First-principles data

[DFT (r2SCAN)] Fr2LiGa3F12 in No. 166: volume = 15.0 Å³/atom
[DFT (PBEsol)] Ag2Au in I4/mmm: volume = 16.7 Å³/atom
[DFT (r2SCAN)] In12C2P3N in No. 1: volume = 20.6 Å³/atom
[r2SCAN+U] GeMoO4 in No. 109: volume = 10.4 Å³/atom
[r2SCAN+rVV10] C12H7Br3O in No. 2: volume = 12.9 Å³/atom; vs measured: volume = 13.87 Å³/atom (293 K, diffraction)
[DFT (r2SCAN)] SrAuSi3 in No. 42: volume = 19.4 Å³/atom
[LAK] dolerophanite (Cu2O(SO4)): volume = 12.2 Å³/atom; vs measured: volume = 11.94 Å³/atom (diffraction)
[DFT (r2SCAN)] K2HSCl in P21/m: volume = 26.5 Å³/atom
[DFT (r2SCAN)] Ga2Ge3N4 in P21: volume = 13.8 Å³/atom
[r2SCAN+rVV10] SnS in No. 156: volume = 27.7 Å³/atom; vs measured: SnS (Pnma): volume = 24.31 Å³/atom (diffraction)
[r2SCAN+rVV10] Ga2RuIr in No. 225: volume = 13.5 Å³/atom
[DFT (r2SCAN)] CoRh2PtAl4 in No. 166: volume = 13.2 Å³/atom